Computed values

trigonal Ti2Ta2CN (P3m1) was studied in PBEsol (remark: without LO-TO splitting), where its maximum zone-center phonon frequency (no LO-TO splitting) equals 659 cm⁻¹.

As measured, MoO2 (monoclinic, P21/c) has a highest zone-centre phonon of 740 cm⁻¹ (film, Raman spectroscopy). tetragonal MoO2 was studied in r2SCAN+U (remark: without LO-TO splitting), where its maximum zone-center phonon frequency (no LO-TO splitting) equals 572 cm⁻¹.

Within r2SCAN, B3AlP3As (Amm2) (at 1.5 GPa) (remark: without LO-TO splitting) is found to have a maximum zone-center phonon frequency (no LO-TO splitting) of 717 cm⁻¹.

Within MACE-MPA-0 (machine-learned potential), monoclinic lead tin mercury sulfide Pb2Sn2HgS5 (Cm) ((010) biaxial strain, ε = +0.75%) (remark: without LO-TO splitting) is found to have a maximum zone-center phonon frequency (no LO-TO splitting) of 337 cm⁻¹.